DFT results

formula & space group & case & observed & method & remark & result \\
\hline
MgNbFe2 & Fm-3m & - & - & AM05 & - & DOS near E$_{F}$ (about ±0.2 eV) 1.028 states/eV per atom; average v$_{F}$ 2.266 10⁵ m/s; spin polarization around the Fermi energy -64.12 %; maximum local spin moment 0.491 Bohr magnetons \\
Sr$_{2}$NiSbO$_{6}$ & #87 & - & - & r²SCAN & - & total magnetic moment per atom 0.10 μB per atom \\
NH$_{4}$Cd$_{2}$F$_{5}$ & #11 & - & - & r2SCAN+rVV10 & - & mean atomic volume 10.0 Å^3/atom \\
CdPSe3 on GaS & - & - & - & r2SCAN+rVV10 with HSE06 band edges & - & ΔE$_{c}$ (top layer relative to the bottom layer) -0.331 eV \\
Y-Ag-Ga compound YAgGa$_{3}$ & #107 & - & - & r²SCAN & - & Y 4d partial density of states at the Fermi level per eV per Y atom 0.30; Ag 4d partial density of states at the Fermi level per eV per Ag atom 0.027; Ga 4s partial density of states at the Fermi level per eV per Ga atom 0.017; Ga 4p partial density of states at the Fermi level per eV per Ga atom 0.11 \\
HgZn4Te5 & I-4m2 & at 2 GPa & - & Stillinger-Weber (force field) & - & lowest zone-centre optic mode frequency (negative when imaginary) 36.99 1/cm \\
hafnium tin oxide HfSnO$_{4}$ & #109 & - & - & r²SCAN & - & hydrostatic pressure coefficient of the energy gap 42.7 meV/GPa; computed volume deformation potential of the band gap a$_{V}$ -9.11 eV; computed change in the smallest direct energy gap per unit volumetric strain -9.11 eV; bulk modulus 213 GPa \\
wurtz-stannite Cu$_{2}$CdSiS$_{4}$ & - & uniaxially strained by +1.5% along [010], zero transverse strain & unstrained Cu2CdSiS4 (Pmn21): optical gap 2.52 eV (at an unstated temperature, by diffuse reflectance spectroscopy) & M05-2X & - & computed minimum direct energy gap 5.011 eV \\
a-Si-N-H-O (22 at.% N, 17 at.% H and 6 at.% O, balance Si, mass density 2.617 g cm⁻³) & - & - & - & r2SCAN+rVV10 & a learned potential made the glass & Cahill–Pohl κ$_{min}$ at 300 K 1.4 W/(m·K); Cahill-Pohl minimum thermal conductivity at high temperature 1.8 W/(m·K); longitudinal sound velocity 8.29 km/s; S-wave velocity 4.65 km/s \\
C$_{17}$H$_{16}$N$_{2}$S$_{3}$ & #2 & - & - & r2SCAN+rVV10 & - & S 3p orbital occupancy per atom 4.1; occupied S 3p band centre relative to the VBM -2.86 eV \\
Fr$_{2}$MnPo$_{2}$ & #72 & - & - & r2SCAN with spin–orbit coupling & - & Mn orbital magnetic moment (spin quantization axis along a) 0.070 Bohr magnetons; μ$_{orb}$ of Mn (spins ∥ b) 0.068 Bohr magnetons \\
Fe-Ni-Ga compound Fe$_{2}$NiGa & #123 & - & - & r2SCAN with spin–orbit coupling & - & Ni orbital magnetic moment (spin quantization axis along c) 0.020 Bohr magnetons; Ni orbital magnetic moment (spin quantization axis along a) 0.034 Bohr magnetons \\
molybdenite (MoS$_{2}$) & #194 & Ta–Se defect pair (TaMo–SeS) & - & HSE06 & - & M$_{tot}$ (q = -1) 0 Bohr magnetons \\
Cu5Al & P-62m & - & - & r²SCAN & - & average Bader volume of Cu 12.8 Å3; average Bader volume of Al 6.9 Å3 \\
Sr$_{6}$Al$_{7}$O$_{16}$F & #122 & Li on the Sr site (LiSr), 8d: 0.64, 0.25, 0.12 & - & HSE06 & further charges may be stable & E(+/0) - E$_{VBM}$ 0.83 eV; E$_{CBM}$ - E(+/0) 4.43 eV; E(0/−) - E$_{VBM}$ 1.30 eV; E$_{CBM}$ - E(0/−) 3.97 eV \\
calcium rhodium platinum silicide Ca$_{2}$Rh$_{3}$PtSi$_{4}$ & #115 & - & - & r²SCAN & - & ε$_{2}$ at 3 eV excluding the intraband (Drude) term 8.4; ε$_{2}$ at 5 eV excluding the intraband (Drude) term 5.8 \\